According to r2SCAN, LiPd2F5 [C2/c] has an atomic volume of 12.7 Å³/atom. According to r2SCAN, Ti5Ru7Sn3 [P3m1] has a magnetization M of 0.00 μ_B/atom. According to r2SCAN, olivine-type Mg2SnSe4 has a D_calc of 4.52 g/cm^3, an E_compound − E_competing phases of 5 meV per atom and an energy of cohesion of 3.42 eV per atom. At the WC level, an isolated sheet of SnMgO2 (remark: doubtful) shows an ionisation energy of 5.22 eV. At the PBE level, Ag2Be3S4 [P-4m2] shows a ΔEf of -0.60 eV per atom. According to PBE+D3(BJ), the (11-20) surface plane of Mg2Cl3Br [P-6m2] (film 6.5 angstroms in thickness) (remark: doubtful: it includes the strain energy of another functional's geometry) has a surface formation energy of 0.16 J m-2. According to PBEsol, Si: the Si(001) surface with 1 N, 1 O and 1 Si added, structure 770a1a has an energy referenced to the starting point of 0.60 eV. In experiments on unstrained BAs (F-43m), the thermal conductivity is 2400 W/(m K) (295 K, nanosecond TDTR with no transducer). In experiments on unstrained BAs (zincblende, F-43m), the thermal conductivity is 1200 W/(m K) (single crystal, two-step CVT growth) and the thermal conductivity is 1160 W/(m K) (single crystal, 298 K, natural boron, highest of many spots, time-domain thermoreflectance). At the PBEsol level, zinc-blende boron monoarsenide (+3% biaxial strain parallel to (001)) shows a lowest zone-center optical phonon frequency (negative if imaginary) of 658.5 cm⁻¹, a directionally averaged lattice thermal conductivity κL at 300 K of 1029 W/(m K), a lattice thermal conductivity κ⊥ (normal to c) at 300 K of 1046 W/(m K), a lattice thermal conductivity parallel to c (300 K) of 993.8 W/(m K) and a directionally averaged lattice thermal conductivity at 300 K without isotope scattering of 1165 W/(m K). At the r²SCAN+rVV10, against HSE06's band edges level, interstitial H in FeAsP3 [C2/c] shows a defect donor level below the conduction band edge of 0.16 eV, an interstitial hydrogen acceptor energy EA − EV of 1.73 eV and a trap depth of the deepest defect level, relative to the nearest band edge of 0.16 eV. At the r²SCAN+rVV10 level, gadolinium oxide bromide [P4/nmm] shows a magnetization M of 0.00 μ_B/atom. At the HSE06 level, Rb2Li2GeO4 [P-1] shows a computed minimum vertical gap between the valence and conduction bands of 5.31 eV, a D_calc of 3.92 g/cm^3 and an E_compound − E_competing phases of -26 meV per atom. At the HSE06@PBE level, a sheet of GaS shows a computed direct band gap of 3.410 eV. In experiments on SrBe2N2 (I4/mcm), the volume is 11.93 Å³/atom (diffraction). At the r²SCAN+rVV10 level, SrBe2N2 [I4/mcm] shows an atomic volume of 11.7 Å³/atom. According to r2SCAN, PbMnTeO6 [P312] has a magnetization M of 0.00 μ_B/atom. At the r²SCAN+rVV10 level, LiLa2O2(PO4) [P2/c] shows a ΔEf of -3.25 eV per atom. At the r2SCAN level, UNpO6 [Fm-3m] shows a D_calc of 6.78 g/cm^3 and an energy of cohesion of 6.44 eV per atom.